DFT-r2SCAN gives CsIO$_3$ in R3m, #160 a volume per atom of 21 Å^3/atom. Measurements on CsIO3 (R3m) find a volume of 20.37 Å³/atom (296 K, diffraction).
DFT-r2SCAN gives the (101) surface of SrPd2Ge2 in I4/mmm (ending in half a plane of Sr over Pd) an average surface stress (f$_{xx}$ + f$_{yy}$)/2 (positive in tension) of 0.9 N/m.